Simulation summary

## VCr$_{3}$W$_{2}$ (Amm2)
LAK results
remark: doubtful: it includes the strain energy of another functional's geometry
formation energy: 0.29 eV/atom

## TiNbZn6 (P4/mmm)
r2SCAN meta-GGA results
formation energy: -0.21 eV/atom

## Ce2PuZrN4 (P2/m)
r2SCAN meta-GGA results
formation energy: -1.74 eV/atom

## zinc diarsenide (ZnAs$_{2}$) (I4$_{1}$22)
r2SCAN meta-GGA results
formation energy: -0.15 eV/atom
experiment: ZnAs2 (P21/c): formation enthalpy -73.61 kJ/mol (emf of a molten-salt cell)

## MgCu$_{2}$Se$_{2}$ (R$\bar{3}$m)
r2SCAN meta-GGA results
formation energy: -0.61 eV/atom

## Ca$_{2}$RhPdN (P4/mmm)
r2SCAN meta-GGA results
formation energy: -0.68 eV/atom

## C$_{20}$H$_{13}$ClO$_{2}$S (P$\bar{1}$)
r²SCAN+rVV10 results
formation energy: -0.04 eV/atom

## Zr$_{3}$AlC (Pm$\bar{3}$m)
r2SCAN meta-GGA results
formation energy: -0.60 eV/atom

## ordered GeTe$_{0.25}$Se$_{0.75}$ (R3m)
r2SCAN meta-GGA results
remark: doubtful: it includes the strain energy of another functional's geometry
formation energy: -0.11 eV/atom

## LaMg$_{4}$Sn$_{2}$ (P4$_{2}$/mnm)
r2SCAN meta-GGA results
formation energy: -0.41 eV/atom

## La$_{10}$OSe$_{14}$ (I4$_{1}$/acd)
HSEsol results
formation energy: -2.42 eV/atom

## ScZr$_{2}$Be$_{3}$Si$_{3}$ (P$\bar{6}$2m)
r2SCAN meta-GGA results
formation energy: -0.73 eV/atom

## La2Pd2SbAs (P-6m2)
r2SCAN meta-GGA results
formation energy: -1.31 eV/atom

## Ag$_{6}$ZnAl$_{5}$ (C2/m)
r2SCAN meta-GGA results
formation energy: -0.01 eV/atom

## KCo$_{2}$Se$_{3}$ (P2$_{1}$/m)
r2SCAN meta-GGA results
formation energy: -0.58 eV/atom

## RuNb$_{2}$O$_{6}$ (P321)
r2SCAN meta-GGA results
formation energy: -2.42 eV/atom

## Sc$_{4}$CSe (C2/c)
r2SCAN meta-GGA results
formation energy: -0.86 eV/atom

## Li$_{2}$CuNi$_{7}$TiO$_{11}$ (P1)
r2SCAN meta-GGA results
formation energy: -1.56 eV/atom

## Cd$_{7}$(BF$_{4}$)$_{2}$S$_{6}$ (P1), non-spin-polarized
r²SCAN+rVV10 results
formation energy: -1.76 eV/atom

## Ta$_{3}$ReSb$_{12}$O$_{32}$ (P1)
r2SCAN meta-GGA results
formation energy: -1.83 eV/atom

## Tl3Y2ScS6 (C2/m)
r²SCAN+rVV10 results
formation energy: -1.69 eV/atom

## YGeTaO$_{6}$ (P4$_{2}$nm)
DFT-LDA results
remark: doubtful: it includes the strain energy of another functional's geometry
formation energy: -2.98 eV/atom

## Ti$_{2}$Ta$_{3}$Mo$_{4}$ (I4/mmm)
r2SCAN meta-GGA results
formation energy: -0.14 eV/atom

## SrAgP (P-6m2)
MS-PBEl results
formation energy: -0.74 eV/atom

## Y$_{2}$IrZn$_{16}$ (R3m)
r2SCAN meta-GGA results
formation energy: -0.31 eV/atom

## Li$_{2}$ThP$_{2}$ (P$\bar{3}$m1)
r2SCAN meta-GGA results
formation energy: -1.23 eV/atom

## C$_{5}$H$_{6}$N$_{2}$OS (P2$_{1}$/c)
r²SCAN+rVV10 results
formation energy: -0.24 eV/atom

## BPH2 (P3m1)
r²SCAN+rVV10 results
formation energy: -0.26 eV/atom

## MgPt(BO$_{3}$)$_{2}$ (R$\bar{3}$)
r2SCAN meta-GGA results
formation energy: -2.13 eV/atom

## CoPd$_{6}$Cu (C2/m)
r2SCAN meta-GGA results
formation energy: -0.02 eV/atom

## TaRhCuPt3 (R3m)
PET-OMat-S (machine-learned potential) results
formation energy: -0.23 eV/atom

## Si$_{3}$GeS$_{6}$Se$_{2}$ (P1)
DFT-LDA results
remark: doubtful: it includes the strain energy of another functional's geometry
formation energy: -0.54 eV/atom